Au3Ca5 (I4/mcm) was studied in r2SCAN+rVV10, from the optical spectrum, where its Drude plasma frequency equals 3.05 eV. The (1 0 1) surface plane of triclinic WCuO4 (outermost layer O, subsurface O, from the bulk band edges) was studied in r²SCAN, where its surface ionization potential equals 8.1 eV. SrMg2P2 (P-3m1) (at 300 K) was studied in r²SCAN, where its percentage ratio of third-order to harmonic forces under classical thermal sampling equals 17, its four-phonon scattering as a percentage of all scattering of heat-carrying phonons equals 4 and its percentage contribution of tunneling to thermal conductivity equals 1. Within r²SCAN, IrNi2Sb (P4/mmm) is found to have a product of resistivity and electron mean free path along the least favourable axis of 22.9 ×10⁻¹⁶ Ω m². PtNbZr2 (Ama2) was studied in r²SCAN, where its ratio of absorption cross-section to particle volume for a small sphere suspended in water at wavelengths of 400 to 700 nm equals 13 μm²/μm³ and its ratio of absorption cross-section to particle volume for a small sphere suspended in water at wavelengths of 700 to 1350 nm equals 2.8 μm²/μm³. HfAgTlS3 (P2_1/m) was studied in r²SCAN, where its calculated Eg^dir (with SOC) equals 1.45 eV. Sr2CuRhO5 (Cmc21) was studied in r2SCAN+U, where its hull distance equals 95 meV atom⁻¹ and its mass per unit volume equals 6.01 g/cm^3. Within r²SCAN, GaCu4Zr (F-43m) is found to have a G of 20.5 GPa, a Young's modulus of 58.8 GPa, a ν of 0.43, a mass per unit volume of 8.36 g/cm^3, a B of 146 GPa and a universal anisotropy factor AU of 62. Within r2SCAN+U+rVV10, CrIn2Cl2F2 (P-1) is found to have a largest magnetic moment from the spin density integrated over an atomic sphere of 3.06 Bohr magnetons. FrTiCl3 (C2/m) was studied in r2SCAN+U+rVV10, where its bulk-to-shear modulus ratio equals 2.04, its compressional wave velocity equals 2.74 km/s, its S-wave velocity VS equals 1.50 km/s, its Debye sound velocity vD equals 1.67 km/s, its Debye temperature (ΘD) equals 162 K and its minimum phonon thermal conductivity equals 0.34 W/(m·K). NbGaSr2O6 (I4/m) was studied in r²SCAN (remark: doubtful), where its average electron effective mass equals 1.46 m_e. alpha-AlCaF5 was studied in r²SCAN, where its shortest Al–F bond length equals 1.76 Å and its shortest Ca–F bond length equals 2.21 Å. Within r²SCAN, AlGaZn2Sc4 (R-3m) is found to have a real part ε1 of the complex permittivity for 633 nm light of -0.29 and an absorptive part ε2 of the complex permittivity for 633 nm light of 26. Within HSE, AgEuTeF (P4/nmm) is found to have an average electron effective mass of 0.23 m_e. Within HSE, AlGa3InP5 (Cm) is found to have a calculated Eg of 2.2 eV. Within r²SCAN, Mn4WTi5 (P4/mmm) is found to have a mean atomic volume of 15 Å^3/atom. Within HSE, MoTaSi (Fmmm) is found to have a formation energy per atom of -0.5 eV/atom. Within r²SCAN, Ag3Mg (P6_3/mmc) is found to have an electronic density of states at the Fermi level N(EF) of 0.24 per eV per atom. Within r²SCAN, MoPt2-type Pt2W (T/K = 300) is found to have a median phonon MFP for thermal transport of 23 nm, a v_median of heat-carrying phonons of 1.7 km/s and a κ-weighted median phonon relaxation time of 15 ps. Within r2SCAN+rVV10, LaLi3Po3 (R-3) is found to have an electric field gradient (EFG) Vzz at lithium nuclei of -0.024 ×10²¹ V/m², a (Vxx − Vyy)/Vzz at the Li site of 0.19, a Li quadrupolar coupling magnitude of 0.023 MHz, a highest Li NQR frequency of 0.011 MHz, an electric field gradient (EFG) Vzz at lanthanum nuclei of -0.42 ×10²¹ V/m² and a (Vxx − Vyy)/Vzz at the La site of 0.00. KGeP (P3m1) was studied in PET-OMat-S+D3(BJ) (machine-learned potential), where its shear modulus (VRH average) equals 21.84 GPa, its polycrystalline Young's modulus (Hill) equals 54.46 GPa, its elastic stiffness c11 equals 80.27 GPa, its elastic stiffness c12 equals 16.92 GPa, its elastic stiffness c13 equals 18.14 GPa and its elastic stiffness c33 equals 58.93 GPa. FeV2Te4 (C2/m) was studied in r²SCAN, where its formation energy per atom equals -0.4 eV/atom. Within r²SCAN, PbZnF6 (R-3) is found to have a mean atomic volume of 14 Å^3/atom. In the lab, it shows a volume of 13.86 Å³/atom (diffraction). Within r²SCAN, Er2Fe2Si2C (C2/m) is found to have a C11 of 184 GPa, a C12 of 93.0 GPa, a C13 of 54.4 GPa, a C22 of 246 GPa, a C23 of 46.7 GPa and a C33 of 206 GPa.